According to HSE06 hybrid DFT, MgCl2·2H2O (space group C2/m) has a calculated minimum direct band gap of 6.90 eV.

At the DFT (PBEsol) level, B1 barium sulfide (+1% (001) biaxial strain) shows an atomic volume of 32.4 Å³ per atom. In the lab, unstrained BaS (Fm-3m) shows a volume of 32.58 Å³/atom (diffraction).